GeO$_5$RuSr (space group C2/c), at 600 K by DFT (r2SCAN) => lattice component of thermal conductivity (κ$_l$) 2.8 W/(m·K), κ$_{lat}$ without phonon-isotope scattering 2.9 W/(m·K), κ$_L$ at 100 nm grain size 2.4 W/(m·K), lattice thermal diffusivity 0.96 mm²/s, constant-volume volumetric heat capacity ρc_v 2.97 MJ/(m³ K), specific-heat-weighted anharmonic phonon linewidth in percent of frequency 4.1
Ba2Cu3O6 (space group Fmmm) by DFT (r2SCAN) => calculated band gap 0.0 eV
Cr$_3$C$_2$ (chrome carbide) (space group Pnma) by r2SCAN0 => V/N 10 Å³/atom [lab value: volume 8.98 Å³/atom (diffraction)]
CoGeNi (space group P$\bar{6}$2m), (10$\bar{1}$0)-oriented surface, 17.1 Å film by r2SCAN+rVV10 => electronic density of states near the Fermi level (within about 0.2 eV) 0.651 states/eV per atom, spin polarization near the Fermi level -42.19 %, maximum site-projected spin moment 1.701 μB
Ca$_7$Ge$_{16}$HgO$_{40}$ (space group P1) by hybrid DFT (HSE06) => calculated band gap 4.2 eV
Cr$_2$H$_{12}$K$_3$Mo (space group C2/m) by DFT (r2SCAN) => G-modulus 11 GPa, tensile modulus 29 GPa
ScTi2Mn (space group P63/mmc) by DFT (r2SCAN) => magnetic moment 0.6 μB/atom
AlNbTi (space group Imma) by hybrid DFT (HSE06) => calculated band gap 0.0 eV